GaBNP (space group P3m1), (0001) biaxial strain, ε = -2.4% by PBE0@PBE → theoretical direct band gap 2.064 eV
tantalum oxide Ta<sub>2</sub>O<sub>5</sub> (space group P-1), in the V<sub>2</sub>O<sub>5</sub> lattice by LDA+U → theoretical direct band gap 3.140 eV [measured: unstrained Ta2O5 (Amm2): band gap = 4.0 eV (powder, diffuse reflectance)]
ordered LiInTe<sub>0.5</sub>Se<sub>1.5</sub> (space group C2) by DFT (r2SCAN) → theoretical direct band gap 1.953 eV
hafnium zirconium tin sulfide HfZrSnS<sub>6</sub> (space group P312), in the HfZrSnSe<sub>6</sub> lattice by r²SCAN+D3(BJ) → theoretical direct band gap 1.066 eV
BaAg<sub>2</sub>SnSSe<sub>3</sub> (space group Cm) by hybrid DFT (HSE06) → theoretical direct band gap 1.738 eV
AlN (space group F-43m), +4.5% uniaxial strain along [001], other dimensions held by GLLB-SC → theoretical direct band gap 5.927 eV [measured: AlN (F-43m): smallest direct gap = 5.93 eV (film, spectroscopic ellipsometry)]
AgHg<sub>2</sub>BSe<sub>4</sub> (space group I-4), (001)-plane biaxial strain: +1.6%, cell clamped out of plane by LC-ωPBE → theoretical direct band gap 4.907 eV
ordered Ge<sub>0.5</sub>Sn<sub>0.5</sub>Se<sub>0.25</sub>Te<sub>0.75</sub> (space group C2/m) by vdW-DF3-opt1 → theoretical direct band gap 0.152 eV
ordered Ga<sub>1.5</sub>Al<sub>0.5</sub>NP (space group Cm), +1.5% axial strain along [010] at fixed cross-section by B1WC → theoretical direct band gap 1.018 eV
lithium cadmium gallium telluride LiCd<sub>2</sub>GaTe<sub>4</sub> (space group I-42m) by DD-RSH-CAM → theoretical direct band gap 2.325 eV
aluminum indium selenide AlIn<sub>2</sub>Se<sub>3</sub> (space group P1) by sX-LDA → theoretical direct band gap 1.451 eV
UCu<sub>2</sub>P<sub>2</sub>O<sub>10</sub> (space group C2/m) by DFT-PBEsol → theoretical direct band gap 0.822 eV